cubic Nd3Ga5O12 (Ia-3d, no. 230) / r2SCAN meta-GGA (remark: 4f levels left out) / calculated band gap 3.88 eV
cubic AgZrRuRh (F-43m, no. 216) / HSE06 hybrid DFT / calculated band gap 0.00 eV
monoclinic Mg2FeTaO6 (P21/m, no. 11) / HSE06 hybrid DFT / calculated band gap 3.68 eV
rhombohedral B7O3N5 (R3m, no. 160) / DD-RSH-CAM / calculated band gap 5.72 eV
rhombohedral BiCO3 (R3m, no. 160) / HSE06 hybrid DFT / calculated band gap 2.74 eV
triclinic Am(H2SO4)2(HSO4)2 (P-1, no. 2) / r2SCAN+rVV10 / calculated band gap 1.04 eV
AlNbSe2I5 (C2/m) / HSE06 hybrid DFT / calculated band gap 1.93 eV
monoclinic Tl3Mn2VSe6 (C2/m, no. 12) / HSE06 hybrid DFT / calculated band gap 0.00 eV
In5P3SO2 (Pmm2) / PBE0-1/3 / calculated band gap 1.56 eV
monoclinic Ba2Lu2O5 (C2/m, no. 12) / DD-RSH-CAM / calculated band gap 5.87 eV
double perovskite LiPr2OsO6 / HSE06 hybrid DFT (remark: 4f levels left out) / calculated band gap 2.41 eV
monoclinic NaCrBr4 (C2/m, no. 12) / HSE06 hybrid DFT / calculated band gap 2.27 eV
triclinic C30H44P2PtS2 (P-1, no. 2) / HSE06 hybrid DFT / calculated band gap 3.61 eV
monoclinic NiW2O7 (P2/c, no. 13) / r2SCAN+U+rVV10 / calculated band gap 2.92 eV
orthorhombic Cs2Pd2PtSe4 (Fmmm, no. 69), biaxial ε∥ = -1.5%, (010) plane / r2SCAN+D3(BJ) / calculated band gap 1.27 eV
Ti2W10Al3Cu (Fmm2), +4.5% biaxial strain in the (001) plane, other dimensions held / HSE06 hybrid DFT / calculated band gap 0.00 eV
triclinic C26H36N2O2 (P-1, no. 2) / HSE06 hybrid DFT / calculated band gap 4.64 eV
trigonal Al2InP3 (P3m1, no. 156) / HSE06 hybrid DFT / calculated band gap 1.96 eV
colquiriite LiCaAlF6 / r2SCAN0 / calculated band gap 11.61 eV; vs expt.: band gap = 12.65 eV (single crystal, synchrotron VUV reflection and luminescence excitation spectra)
SnGe3O8 (C2/m), +2% uniaxial strain along [100] / DFT-LDA / calculated band gap 1.20 eV
rhombohedral Tl3TeO3F3 (R3m, no. 160) / HSE06 hybrid DFT / calculated band gap 3.97 eV
TlF, film with its surfaces parallel to the (010) planes, thickness t ≈ 9 Å / HSE06 hybrid DFT / calculated band gap 3.63 eV
Sr3Ge2B6O16 (P-1) / GW (G₀W₀@r2SCAN) / calculated band gap 8.05 eV
Ga4Bi3As (P-43m) / HSE06 hybrid DFT / calculated band gap 0.00 eV